[measured] FeH12C2N2Cl4 (Pccn, Z = 4, 223 K, diffraction): volume of the conventional unit cell = 988 Å³
[measured] CuInS2 (I-42d, 16 atoms per cell, 300 K, powder X-ray diffraction): volume of the conventional unit cell = 340 Å³
[measured] YIr2 (Fd-3m, Z = 8, diffraction): volume of the conventional unit cell = 422 Å³
[measured] NdBe13 (NaZn13 type, Fm-3c, Z = 8): volume of the conventional unit cell = 1110 Å³
[measured] WO3 (tetragonal, P4/nmm, Z = 2, 1223 K, high-temperature X-ray powder diffraction): volume of the conventional unit cell = 109 Å³
[measured] BaMg2 (C14, P63/mmc, 12 atoms per cell): volume of the conventional unit cell = 407 Å³
[measured] BaSnO3 (cubic perovskite, Pm-3m, 5 atoms per cell): volume of the conventional unit cell = 70 Å³
[measured] CaB2O4 (Pbcn, Z = 4, diffraction): volume of the conventional unit cell = 307 Å³
[measured] Na3VS4 (P-421c, 64 atoms per cell, 293 K, diffraction): volume of the conventional unit cell = 1450 Å³
[measured] LiTaO3 (R3c, hexagonal axes, Z = 6, stoichiometric composition): volume of the conventional unit cell = 317 Å³
[measured] BaGd2CoO5 (Immm, 18 atoms per cell, diffraction): volume of the conventional unit cell = 257 Å³
[measured] Rb2UPd3S6 (Fmmm, Z = 8, 100 K, diffraction): volume of the conventional unit cell = 2350 Å³